DFT results

At the an estimate of Ce³⁺'s light (r²SCAN+U ΔSCF and a learned potential's force constants, scaled to measurement) level, CaLaAlGeN4 (space group P21) shows an estimated Ce³⁺ 5d→4f emission energy of 2.25 eV.